First-principles data

vdW-DF3-opt2 run on Rb2Cu2TiS4 [P4_2/mcm, No. 132] finished: calculated VBM–CBM gap = 1.6 eV; vs measured: optical gap 2.19 eV (at an unstated temperature, from optical measurements)
r2SCAN meta-GGA run on CuNiS4 [P2_1/c, No. 14] finished: mass per unit volume = 4.43 g/cm3, formation energy with respect to competing phases = 7 meV/atom, atomization energy per atom = 3.70 eV/atom, DOS at the Fermi level = 0.30 per eV per atom